compound; space group; case; functional; volume [Å³ per atom]; experimental value
SiO2; Cc; under biaxial strain of -0.8% in the (010) plane; non-SCC DFTB (tight binding); 14.1; unstrained SiO2 (Cc): volume = 14.74 Å³/atom (diffraction)
LiCuPuSe3; Cmcm; -; DFT (r2SCAN); 23.0; -
ScSb3Se4Te2; Pm; -; r2SCAN+rVV10; 28.4; -
SrCaAg4In2; R-3m; -; DFT (r2SCAN); 24.1; -
L10 FePt; P4/mmm; at 6 GPa; DFT-PBEsol; 13.1; FePt (P4/mmm) at ambient pressure: volume = 13.80 Å³/atom (diffraction)
Al2Ga2P3As; Fmm2; -; DFT (r2SCAN); 21.0; -
Lu2GeSe; R-3m; -; DFT-PBEsol; 22.4; -
AgCoF4; P21/c; -; r2SCAN+U; 12.6; -
Hg2BeTe3; Cmc21; -; r2SCAN+rVV10; 29.8; -
MgHgSe2; P-4m2; under biaxial strain of +2.4% in the (001) plane; WC; 27.8; -
CsZnSb; F-43m; -; hybrid DFT (HSE06); 35.1; -
In2SeBr3Cl; Fmm2; -; hybrid DFT (HSE06); 35.4; -